First-principles data

formula & symmetry & case & theory & remark & result & experiment \\
\hline
amorphous silicon aluminum oxynitride (Si0.88Al0.12O1.637N0.202) & - & - & r²SCAN+rVV10 & a learned potential made the glass & material density 2.410 g/cc; Young's modulus of elasticity 93.240 GPa; mean number of nearest neighbours around a cation 4.005; bond length (mean) 1.651 Å; energy of formation from the elements -2.717 eV atom⁻¹ & - \\
a-Al0.52Si0.28Hf0.2O1.74 & - & - & r²SCAN+rVV10 & a learned potential made the glass & material density 4.219 g/cc; Young's modulus of elasticity 109.940 GPa; mean number of nearest neighbours around a cation 4.671; bond length (mean) 1.837 Å; energy of formation from the elements -3.220 eV atom⁻¹ & - \\
defect chalcopyrite zinc gallium telluride & - & - & r²SCAN+rVV10 & - & D_calc 5.64 g/cc; energy relative to competing phases -17 meV per atom; cohesive energy 2.98 eV atom⁻¹ & density 5.67 g/cm³ (defect chalcopyrite, structure uncertain) \\
CuBO2 & I-42d, tetragonal & - & r2SCAN & - & D_calc 5.51 g/cc; energy relative to competing phases 232 meV per atom; cohesive energy 5.54 eV atom⁻¹ & - \\
Ac3Cu4Si4 & Pmmn, orthorhombic & - & r2SCAN & - & D_calc 7.54 g/cc; energy relative to competing phases 75 meV per atom; cohesive energy 4.56 eV atom⁻¹; DOS at the Fermi level 0.50 per eV per atom & - \\
amorphous In51Sn32Ga17 oxide & - & - & r²SCAN+rVV10 & a learned potential made the glass & material density 6.519 g/cc; Young's modulus of elasticity 114.977 GPa; mean number of nearest neighbours around a cation 5.559; bond length (mean) 2.093 Å; energy of formation from the elements -1.814 eV atom⁻¹ & - \\
RbAuSe & Cmcm, orthorhombic & - & r2SCAN & - & D_calc 6.065 g/cc; ⟨dNN⟩ 2.781 Å; unit cell dimension a 6.842 Å; length of lattice vector b 8.389 Å; lattice constant c 6.896 Å; avg. NN distance at the Rb site (13 neighbors) 3.784 Å & a = 6.782, b = 8.332, c = 6.744 Å (diffraction, on the paper's own axes) \\
CdIn & Pm-3m, cubic & - & PBEsol & - & D_calc 7.88 g/cc; DOS at the Fermi level 0.44 per eV per atom & - \\
Ba2Cr5S10 & P-1, triclinic & - & r2SCAN & - & D_calc 4.13 g/cc & - \\
Zr0.64Si0.36 metallic glass & - & - & r2SCAN & a learned potential made the glass & material density 5.75 g/cc & - \\
TbFeAl4 & Pmma & - & r2SCAN & - & D_calc 5.21 g/cc; energy relative to competing phases 41 meV per atom; DOS at the Fermi level 0.38 per eV per atom & - \\
Cs4Pb4I3Cl9 & Pm, monoclinic & - & r2SCAN & - & D_calc 4.574 g/cc; ⟨dNN⟩ 3.030 Å; unit cell dimension a 9.564 Å; length of lattice vector b 4.549 Å; lattice constant c 17.20 Å; interaxial angle β in the conventional cell 91.71 ° & - \\
silica (SiO2) & Cmc21, orthorhombic & - & r2SCAN & - & D_calc 1.94 g/cc & SiO2 (amorphous, fused quartz): density 2200 kg/m³, or 2.2 g/cm³ (298 K) \\
Ti2Pb & Cmcm & - & r2SCAN & - & D_calc 8.781 g/cc; ⟨dNN⟩ 2.893 Å; unit cell dimension a 3.644 Å; length of lattice vector b 13.91 Å; lattice constant c 4.520 Å; avg. NN distance at the Pb site (12 neighbors) 3.057 Å & - \\
PtCo3Al4 & P4/mmm, tetragonal & - & r2SCAN & - & D_calc 8.276 g/cc; ⟨dNN⟩ 2.479 Å; unit cell dimension a 2.802 Å; lattice constant c 12.27 Å; avg. NN distance at the Pt site (14 neighbors) 2.797 Å & - \\
a-Si0.62Sc0.22Al0.11Ta0.05O1.86 & - & - & a learned potential & - & mass density ρm 2.821 g/cc; total atom concentration 70.335 atoms/nm³; mean cation co-ordination number 4.401 & - \\
BaPbV2O7 & P21/c, monoclinic & - & r²SCAN+rVV10 & - & D_calc 5.52 g/cc; energy relative to competing phases 17 meV per atom; cohesive energy 5.84 eV atom⁻¹ & - \\
NaNd2OsO6 & P21/c, monoclinic & - & r²SCAN+rVV10 & - & D_calc 7.71 g/cc; energy relative to competing phases -32 meV per atom & - \\
Y2Au2Sn & P42/mnm, tetragonal & - & r2SCAN & - & D_calc 9.83 g/cc; cohesive energy 4.57 eV atom⁻¹; DOS at the Fermi level 0.34 per eV per atom & - \\
tungsten pentaboride (WB5) & Pmmn, orthorhombic & no spin & r2SCAN & - & D_calc 8.02 g/cc; cohesive energy 6.67 eV atom⁻¹; DOS at the Fermi level 0.134 per eV per atom & - \\
ordered Ta0.5Nb0.5As & Pc, monoclinic & - & r2SCAN & - & D_calc 10.07 g/cc; ⟨dNN⟩ 2.615 Å; unit cell dimension a 4.881 Å; length of lattice vector b 4.881 Å; lattice constant c 6.352 Å; interaxial angle β in the conventional cell 112.6 ° & - \\
Ga6N5As & P31m, trigonal & - & r2SCAN & - & D_calc 6.062 g/cc; ⟨dNN⟩ 1.993 Å; unit cell dimension a 5.746 Å; lattice constant c 5.397 Å; d_avg (Ga site to first-shell neighbours) 1.980 Å & - \\
MgTe2O5 & Pbcn, orthorhombic & - & r²SCAN+rVV10 & - & D_calc 5.21 g/cc; energy relative to competing phases 12 meV per atom; cohesive energy 4.29 eV atom⁻¹ & - \\
Cd3SeTe2 & P-3m1, trigonal & - & r2SCAN & - & D_calc 7.035 g/cc; ⟨dNN⟩ 2.956 Å; unit cell dimension a 4.197 Å; lattice constant c 10.39 Å; avg. NN distance at the Cd site (6 neighbors) 2.979 Å & - \\
Bi3PS2 & C2/c, monoclinic & - & r²SCAN+rVV10 & - & D_calc 7.95 g/cc; energy relative to competing phases 164 meV per atom; cohesive energy 2.98 eV atom⁻¹; DOS at the Fermi level 0.41 per eV per atom & - \\
Co2PS3 & P21, monoclinic & - & r2SCAN & - & D_calc 4.99 g/cc; energy relative to competing phases 36 meV per atom; cohesive energy 4.12 eV atom⁻¹; DOS at the Fermi level 0.22 per eV per atom & - \\
Zr6ZnP2 & P-62m, hexagonal & - & r2SCAN & - & D_calc 6.468 g/cc; ⟨dNN⟩ 2.755 Å; unit cell dimension a 7.310 Å; lattice constant c 3.743 Å; avg. NN distance at the Zn site (6 neighbors) 2.657 Å & - \\
LiMgIn3As4 & P-4m2, tetragonal & - & r²SCAN+rVV10 & - & D_calc 4.93 g/cc; energy relative to competing phases 47 meV per atom; cohesive energy 3.11 eV atom⁻¹ & - \\
amorphous silicon tantalum oxynitride (Si0.85Ta0.15O1.287N0.526) & - & - & a learned potential & - & mass density ρm 3.377 g/cc; total atom concentration 72.430 atoms/nm³; mean cation co-ordination number 4.150 & - \\
HfSi6C3Ge4 & R3m & - & r2SCAN & - & D_calc 4.690 g/cc; ⟨dNN⟩ 2.105 Å; unit cell dimension a 3.606 Å; lattice constant c 63.54 Å; avg. NN distance at the Hf site (3 neighbors) 2.170 Å & - \\
Ti2Ni4P3 & P-62m, hexagonal & - & r²SCAN+rVV10 & - & D_calc 6.53 g/cc; energy relative to competing phases 4 meV per atom; cohesive energy 5.40 eV atom⁻¹; DOS at the Fermi level 0.68 per eV per atom & - \\
RePdP2 & Pmc21, orthorhombic & - & r²SCAN+rVV10 & - & D_calc 10.20 g/cc; energy relative to competing phases 144 meV per atom; cohesive energy 5.21 eV atom⁻¹; DOS at the Fermi level 0.49 per eV per atom & - \\